We ran DFT-HSE06 on the barium bismuth phosphide Ba5BiP2 [#140] and found that its calculated band gap is 0.07 eV. We ran DFT-HSE06 on the N 1s XPS peak of BN [#42] and found that its binding energy from the valence band top is 395.62 eV. We ran DFT-r2SCAN on ordered Sr2.5Ca0.5Ag [#71] and found that its elastic constant (C11) is 23.7 GPa, its elastic constant (C12) is 12.3 GPa, its elastic constant (C13) is 14.9 GPa, its elastic constant (C22) is 34.8 GPa, its elastic constant (C23) is 10.4 GPa and its elastic constant (C33) is 24.3 GPa. When Hf3Si2 on Si(111), with segregated Au is calculated with r²SCAN with HSE06 band edges (remark: this method failed its lab check), the electron barrier is 0.44 eV and the hole barrier is 0.68 eV. When the cesium actinium protactinium oxide Cs4AcPa3O12 [#229] is calculated with DFT-r2SCAN, the magnetisation is 0.045 T and the spin polarisation at Fermi level is -39 %. When TiIrPt2 intermetallic [#123] is calculated with DFT-r2SCAN, the shear modulus is 149 GPa and the Young's modulus is 381 GPa. When CaIn2Ge2 [P-3m1] is calculated with DFT-r2SCAN, the bulk modulus is 51 GPa. When the iron gallium telluride FeGa2Te4 [#82] is calculated with r²SCAN+rVV10, the calculated band gap is 0.43 eV. We ran r²SCAN+rVV10 on the lithium silver bromide LiAgBr2 [#115] and found that its electrons per atom (filled shells, Ag 4d) is 9.9, its band centre from the valence band top (filled shells, Ag 4d) is -2.00 eV, its electrons per atom (filled shells, Br 4p) is 5.6 and its band centre from the valence band top (filled shells, Br 4p) is -2.39 eV. We ran r²SCAN+rVV10 on amorphous 24.2In2O3–48.4SnO2–27.3ZnO (mol%) (remark: a learned potential made the glass) and found that its electronic dielectric constant is 4.37 and its static dielectric constant is 14.7. When TiV2W intermetallic [#225] is calculated with DFT-r2SCAN, the reflectance (450 nm) is 51 %, the reflectance (550 nm) is 50 %, the reflectance (633 nm) is 50 % and the reflectance (650 nm) is 51 %. We ran DFT-r2SCAN on Y2Ir2Si2C [C2/m] and found that its permittivity at 633 nm (ε1) is 2.0 and its permittivity at 633 nm (ε2) is 11. We ran optB88-vdW on C15 YbAl2 and found that its volume is 20.2 Å³ per atom. When Co2Pt2Al intermetallic [#12] is calculated with MACE-MPA-0 (machine-learned potential) (remark: without LO-TO splitting), the highest zone-center phonon frequency is 303 cm⁻¹. We ran N12 on the zirconium niobium carbide Zr4NbC4 [#87] and found that its density of states within about 0.4 eV of the Fermi level is 0.417 states/eV per atom. We ran HSE06+SOC on n-type carriers in MgSiO3 post-perovskite and found that its Seebeck coefficient at 300 K (doping 1e+18 per cm³) is -373 μV/K, its Seebeck coefficient at 300 K (doping 1e+19 per cm³) is -186 μV/K and its Seebeck coefficient at 300 K (doping 1e+20 per cm³) is -55 μV/K. We ran WC on HgZn3Te3S [Cm] and found that its volume is 26.9 Å³ per atom. We ran DFT-r2SCAN on trirutile CuTa2O6 and found that its states at the Fermi level is 0.11 per eV per atom. We ran DFT-r2SCAN on NaAlPH [#156] and found that its bulk modulus is 41 GPa. When YHfRh intermetallic [#74] is calculated with DFT-r2SCAN, the volume is 21.2 Å³ per atom. We ran r²SCAN+rVV10 on CsPO2S [#2] and found that its net magnetic moment is 0.00 μB per atom. We ran DFT-r2SCAN on a (010)-oriented Hf3Zr3O10Se2 surface [#7] and found that its surface energy is 1.40 J/m². Experiment gives C24H22N2O4 (P-1) at ambient pressure a volume of 9.49 Å³/atom (293 K, diffraction). We ran HSE06+D3(BJ) on C24H22N2O4 [P-1] (at 1.5 GPa) and found that its volume is 8.2 Å³ per atom. We ran DFT-r2SCAN on the rubidium potassium palladium fluoride Rb4KPd3F12 [#229] and found that its mean Bader basin volume (Rb) is 25.4 Å³, its mean Bader basin volume (K) is 15.8 Å³, its mean Bader basin volume (Pd) is 13.6 Å³ and its mean Bader basin volume (F) is 14.8 Å³. When KGeAs [P63mc] is calculated with r²SCAN+rVV10, the electron mass (in the ab plane) is 0.11 m_e and the electron mass (along c) is 0.18 m_e. We ran DFT-r2SCAN on the chromium indium gallium oxide Cr2InGaO6 [#6] and found that its shear modulus (Hill average) is 63.35 GPa, its Young's modulus (Hill average) is 170.0 GPa, its largest spin moment on one atom is 2.599 μB, its Poisson's ratio (Hill average) is 0.342, its longitudinal speed of sound in a polycrystal is 6.690 km/s and its transverse speed of sound in a polycrystal is 3.278 km/s. We ran DFT-r2SCAN on Ti2IrAu2 intermetallic [#65] and found that its sizes of spin moments (with spin-orbit coupling, Ti) is 0.49 μB. When a Cu monovacancy in kiddcreekite Cu6SnWS8 (under the most favorable growth conditions for the defect) is calculated with r²SCAN with HSE06 band edges (remark: further charges may be stable), the formation energy with Fermi level at valence band top (charge -1) is 1.24 eV. We ran r²SCAN+rVV10 on the gadolinium ruthenium chloride Gd6RuCl10 [#2] and found that its distance to the next valence band of its spin is 0.61 eV. When the Mössbauer hyperfine parameters of 99Ru in WMnRu2 intermetallic [#225] is calculated with DFT-r2SCAN, the isomer shift against Ru metal (Ru) is -0.11 mm/s and the quadrupole coupling (Ru) is 0.00 mm/s. When the tantalum molybdenum telluride TaMo2Te6 [#12] is calculated with r²SCAN+rVV10, the elastic constant (C46) is 15.2 GPa. When LaYAg intermetallic [#107] is calculated with DFT-r2SCAN, the site moments (La) is 0.35 μB and the site moments (Y) is 0.24 μB.